We ran r²SCAN on TiPdP in Pnma and found that its Drude plasma energy ħΩ_p is 2.17 eV, its √⟨v_F²⟩ is 2.40 ×10⁵ m/s, its electrical resistivity times electron MFP is 28.0 ×10⁻¹⁶ Ω m², its minimum plasma frequency is 2.00 eV, its ωp,max is 2.29 eV and its resistivity–mean free path product along the best axis is 25.5 ×10⁻¹⁶ Ω m².

When Pm3AuO6 in P-1 is calculated with r²SCAN, the electron effective mass at 6° from the b axis is 0.86 m_0 and the electron effective mass me* at 7° from a is 2.6 m_0.

When Ag2Te2O7 in Imma, #74 is calculated with r²SCAN, the per-atom electron population of the occupied Ag(4d) states is 9.9, the silver 4d band centre (filled states only, Fermi level at zero) is -1.54 eV, the per-atom electron population of the occupied Te(5s) states is 0.7, the tellurium 5s band centre (filled states only, Fermi level at zero) is -11.32 eV, the per-atom electron population of the occupied Te(5p) states is 1.2 and the tellurium 5p band centre (filled states only, Fermi level at zero) is -7.33 eV.

When CaSn2S3 in P-3m1, #164 is calculated with r²SCAN, the CBM effective mass is 0.29 m_0.

When NaAgF2 in R-3m, #166 is calculated with LDA (remark: doubtful: it includes the strain energy of another functional's geometry), the formation energy is -1.9 eV/atom.

When a substitutional cobalt impurity at the magnesium site (Co_Mg) in Ba2MgAs2 in Cmc2_1, #36 (at the chemical potential limit most favorable to the defect) is calculated with r²SCAN+rVV10 with HSE06 band edges, the defect formation energy E^f for a mid-gap Fermi level is 1.23 eV.

We ran HSE06 on C2H3AgN3O4Re in P-1, #2 and found that its calculated direct gap Eg^dir is 4.08 eV, its calculated SOC-corrected band gap is 3.98 eV and its calculated lowest direct energy gap with spin–orbit effects is 4.04 eV.

When K3AgSe4 in Immm, #71 is calculated with r²SCAN+rVV10, the formation energy is -0.8 eV/atom.

When hole carriers in orthorhombic inverse perovskite Ca3GeO in Pnma, #62 is calculated with r²SCAN + spin-orbit coupling (remark: The undoped crystal's own electrons and holes change the coefficient by 10 μV/K or more up to 10¹⁸ per cm³ at 600 K and up to 10¹⁹ at 900 K, and the second set's often at heavier doping and lower temperature too. Those values hang on the gap, and on giving electrons and holes the same relaxation time. r2SCAN usually makes a gap too narrow. HSE06 gives these bands a gap of 0.65 eV), the maximum S²σ/τ at 600 K for abs(S) ≥ 100 μV/K is 19 ×10¹⁰ W/(m K² s).

When TlCu3O2 in C2/m, #12 (temperature: 300) is calculated with Boltzmann equation in the hybrid HSE06 (remark: relaxed again into space group I4/mmm), the average κL at 300 K (HSE06, BTE) is 0.49 W/m-K, the HSE06 Boltzmann-transport lattice thermal conductivity κl along the poorest-conducting direction at 300 K is 0.30 W/m-K, the ratio of maximum to minimum directional lattice thermal conductivity at 300 K from the Boltzmann transport equation with HSE06 is 1.91, the HSE06 average phonon linewidth-to-frequency ratio at 300 K is 4.5 % and the proportion of κ_lat carried by interband phonon tunnelling at 300 K in HSE06 is 34 %.

When cubic boron monoarsenide in F-43m, #216 (uniaxially strained by +1.5% along [001]) is calculated with GFN1-xTB (tight binding), the average volume per atom is 13 Å³ per atom. Experimentally, unstrained BAs (F-43m) has a volume of 13.63 Å³/atom (diffraction).

We ran r²SCAN on LiLaSn2 in Cmcm, #63 and found that its Bader partial charge averaged over Li sites is 0.83 e, its Bader partial charge averaged over La sites is 1.43 e and its Bader partial charge averaged over Sn sites is -1.13 e.